First-principles data

DFT-r2SCAN gives MgPt5P [P4/mmm] a net spin moment of 0.00 μ_B/atom. When Ti (P63/mmc) is measured, the volume is 17.66 Å³/atom (diffraction). GFN1-xTB (tight binding) gives Ti [P6/mmm] a V/N of 18.3 Å³/atom.